Values from experiment

LaAs (Fm-3m, film, 500 nm, 300 K) | measured | resistivity 603 μΩ cm
EuAuAs (P63/mmc, along c, 295 K) | measured | resistivity 430 μΩ cm